compound, symmetry, system, method, result, experimental value
wurtzite AlSb, P63mc, -, TPSS, mean electron effective mass 0.16 m_e, AlSb (F-43m): electron mass 0.39 m_e (300 K)
rhombohedral Li5Ge2, R-3m, -, DFT (r2SCAN), density 2.89 g/cm³; energy above competing phases 0 meV/atom; cohesive energy 2.62 eV/atom; states at Fermi level 0.14 per eV per atom, -
monoclinic KSbS2, Cc, -, r2SCAN+rVV10, density 3.14 g/cm³; energy above competing phases 27 meV/atom; cohesive energy 3.31 eV/atom, KSbS2 (C2/c): density 3.19 g/cm³ (direct density measurement)
LuCuSi, P63/mmc, -, DFT (r2SCAN), formation energy -0.69 eV/atom, -
Eu2BrClF2, Pmma, -, DFT (r2SCAN), density 6.18 g/cm³; energy above competing phases 8 meV/atom; cohesive energy 4.84 eV/atom, -
trigonal GeSi4C, P3m1, +2% biaxial strain in the (0001) plane, GFN1-xTB (tight binding), "density of states within about 0.2 eV of the Fermi level 0.029 states/eV per atom; energy relative to the unstrained cell 7.519 meV/atom; mean in-plane stress, positive in tension 3.455 GPa", -
Ge9N8Se2S4, Pma2, -, DFT (r2SCAN), density 4.30 g/cm³; energy above competing phases 44 meV/atom; cohesive energy 4.12 eV/atom, -
tetragonal CsScMgSb2, I-4m2, -, hybrid DFT (HSE06), computed band gap 1.55 eV, -
hexagonal boron nitride, P63/mmc, -, DFT-PBEsol, lowest optical phonon at the zone centre (negative if imaginary) -730.1 cm⁻¹, -
rhombohedral barium carbonate, R3m, +4.5% uniaxial strain along [0001], DFT (r2SCAN), volume 15.3 Å³/atom, "unstrained BaCO3 (Pnma): volume 15.23 Å³/atom (298 K, diffraction)"
hcp silver, P63/mmc, +0.5% biaxial strain in the (0001) plane, DFT (r2SCAN), "resistivity times mean free path, ρλ (in the basal plane) 8.362 10⁻¹⁶ Ω m²; resistivity times mean free path, ρλ (along c) 8.788 10⁻¹⁶ Ω m²; mean in-plane stress, positive in tension 0.840 GPa", -
rhombohedral KYO2, R-3m, on the lattice of KLaO2, DFT-PBEsol, bulk modulus 43 GPa, -